First-principles data

[GGA-PBEsol] ordered BeSe0.5S0.5 [Cmmm]: effective mass of electrons = 0.46 m_e
[r²SCAN] Rb3TlF7 [Cm]: computed E_gap with SO coupling = 0.00 eV
[r²SCAN+rVV10] C6H17AsN2O5 [P-1]: average volume per atom = 8.0 Å^3/atom [observed: volume = 8.40 Å³/atom (120 K, diffraction)]
[r²SCAN with HSE06 band edges] AlVO4 [I-4], Vac_O (remark: further charges may be stable): (2+/+) double donor level above the valence band = 0.31 eV, (2+/+) double donor level below the conduction band = 4.71 eV, (+/0) donor level above the valence band = 2.81 eV, (+/0) donor level below the conduction band = 2.20 eV
[r²SCAN+rVV10] vacancy-ordered double perovskite Rb2HfCl6 [Fm-3m]: enthalpy of formation = -2.36 eV atom⁻¹
[PBEsol+DMFT] LiMnAsO [Pmma]: largest long-lived d-shell local moment in the paramagnetic state = 3.316 Bohr magnetons, maximum instantaneous local moment of a d shell = 3.529 Bohr magnetons
[GGA-PBEsol] NaGaAs [C2/m], -1% biaxial strain in the (001) plane (remark: without LO-TO splitting): maximum zone-center phonon frequency (no LO-TO splitting) = 262 cm-1
[PET-MAD-S 1.6+D3(BJ) (machine-learned potential)] ordered CsSr0.5Ca0.5Cl3 [Fm-3m]: longitudinal wave velocity of the polycrystalline aggregate = 3.782 km/s, speed of sound (shear waves, polycrystal) = 2.084 km/s, Debye temperature (elastic) = 215.0 K
[MACE-MPA-0 (machine-learned potential)] Cd5Mn3Se4Te4 [R3m] (remark: not the ground state): min. optical phonon freq. at Γ (imag. as negative) = 14.24 cm-1
[GGA-PBEsol] PtPd9Ag2 [P4/mmm], Cd_Ag, site fraction 1/4: DOS near E_F (about ±0.4 eV) = 1.289 states/eV per atom
[r²SCAN] Sr4Cu3In [Pmm2]: average volume per atom = 30.4 Å^3/atom
[r²SCAN] Mg8Ag6In [R-3]: imaginary dielectric function ε_2 (interband only) at 3 eV = 8.8, imaginary dielectric function ε_2 (interband only) at 5 eV = 2.3